r2SCAN predicts that Y8PtZn2 (#12) has a volume of 27.0 Å³ per atom.

r2SCAN gives Sc5Zr4TiCo5Ni5As10 (#160) a volume of 16.1 Å³ per atom.

r2SCAN+D3(BJ) predicts that C6N4 (P-43m) has a volume of 6.4 Å³ per atom.

r2SCAN predicts that YAuO (#129) has a volume of 17.8 Å³ per atom.

r2SCAN+U predicts that gamma-Na2UF6 has a volume of 13.9 Å³ per atom. When Na2UF6 (P3) is measured, the volume is 13.01 Å³/atom (diffraction).

LDA gives InAl2PAs2 (#119) (-2% axial strain in the [110] direction) a volume of 22.9 Å³ per atom.

HSE06 predicts that Fe9Ge (#12) (at 5 gigapascals) has a volume of 12.1 Å³ per atom.

r2SCAN predicts that Hf3NiPd2GaAl2 (Amm2) has a volume of 16.6 Å³ per atom.

PBE gives beta-MgMoO4 (C2/m) a volume of 13.9 Å³ per atom. Measurements on it find a volume of 13.23 Å³/atom (293 K, diffraction).

r2SCAN+rVV10 predicts that C14H24AuKN2O6S2 (#2) has a volume of 10.2 Å³ per atom.

LDA predicts that L12 ZrPt3 (#221) (-1.5% equibiaxial strain in (001)) has a volume of 15.3 Å³ per atom. Measurements on unstrained ZrPt3 (Pm-3m) find a volume of 15.88 Å³/atom (diffraction).

r2SCAN+rVV10 gives Ga3N2O2F11 (#12) a volume of 12.5 Å³ per atom.

r2SCAN gives PbAl2GeO6 (#15) a volume of 14.1 Å³ per atom.

r2SCAN predicts that BaLa2Mg (P4mm) has a volume of 40.3 Å³ per atom.

r2SCAN+rVV10 gives Bi2SbTe3 (#164) a volume of 34.3 Å³ per atom.

r2SCAN+rVV10 predicts that Rb2TlCdBr6 (#14) has a volume of 33.8 Å³ per atom.